First-principles data

Q: What does r2SCAN fit to orders give for CuCrS2 [R3m] (transition: Néel)?
A: The Néel temperature in the mean-field approximation from a fit to the energies of magnetic configurations is 109 K, the Weiss constant from a fit to ordered spin states is 85 K, the width of the magnon spectrum from mapping the energies of magnetic orders onto a spin model is 32 meV and the spin-wave velocity v_sw from exchange constants fitted to different magnetic orders is 1.9 km s⁻¹.
Measurements on CuCrS2 (R3m) find a Curie-Weiss temperature of -118.5 K (for Cr, from the magnetic susceptibility, on a powder).